Simulation summary

- intermetallic Ti2Fe5 (P6/mmm, no. 191), double counting: fixed, kelvin: 600: PBEsol+DMFT at 600 K with a fixed double counting magnetic-ion character at the poorer band edge in DMFT, set to 0 if gapless or if a wide band determines the gap 0.0 %
- ottemannite Sn2S3: HSE06+D3 theoretical minimum vertical gap between the valence and conduction bands 1.06 eV, theoretical energy gap including spin-orbit interaction 1.02 eV, mass density 4.98 g/cm^3, decomposition energy ΔE_d (compound minus competing phases) 2 meV atom⁻¹; vs lab value: band gap = 1.14 eV (powder, optical measurement), density = 4.87 g/cm³ (ottemannite, synthetic)
- H6 N3 Y1 (P21/c, no. 14): DFT-HSE06 theoretical minimum vertical gap between the valence and conduction bands 4.07 eV
- chalcopyrite CuAlS2 (I-42d, no. 122): r2SCANh theoretical minimum vertical gap between the valence and conduction bands 3.01 eV, mass density 3.49 g/cm^3, decomposition energy ΔE_d (compound minus competing phases) -93 meV atom⁻¹; vs lab value: band gap = 3.5 eV (chalcopyrite, 298 K), density = 3.47 g/cm³ (chalcopyrite)
- Ag1 Se1 Sn1 Te1 (R3m, no. 160): DFT-PBE unit cell dimension a 4.201 Å, unit-cell edge length c 20.31 Å, mass density 6.950 g/cm^3, average nearest-neighbour interatomic distance 2.911 Å, shortest interatomic distance d_min 2.868 Å
- In2Si2O7 (C2/m), +1% biaxial strain in the (001) plane: HSE06@PBE theoretical bandgap 4.61 eV
- InSe, sheet, two layers, turned 180°, Se over a hollow: PBE+D3(BJ) interlayer binding energy of the bilayer 0.305 J/m^2
- zirconium mercury nitride (Zr3HgN) (Pm-3m, no. 221): DFT-r2SCAN atomic volume 18.0 Å³/atom
- sodium thallium tungsten oxide (NaTlW2O8) (I-4, no. 82): DFT-HSE06 theoretical minimum vertical gap between the valence and conduction bands 2.49 eV
- rocksalt LuS: DFT-PBEsol (remark: doubtful) intrinsic resistivity at 300 K 21.0 μΩ·cm
- F5 K2 Sb1 (Cmcm, no. 63): DFT-r2SCAN mass density 3.62 g/cm^3, decomposition energy ΔE_d (compound minus competing phases) -40 meV atom⁻¹, cohesive energy E_c 3.91 eV atom⁻¹
- cesium strontium yttrium bromide (CsSrYBr6) (Pc, no. 7): r2SCAN+rVV10 mass density 3.65 g/cm^3, decomposition energy ΔE_d (compound minus competing phases) 72 meV atom⁻¹, cohesive energy E_c 3.95 eV atom⁻¹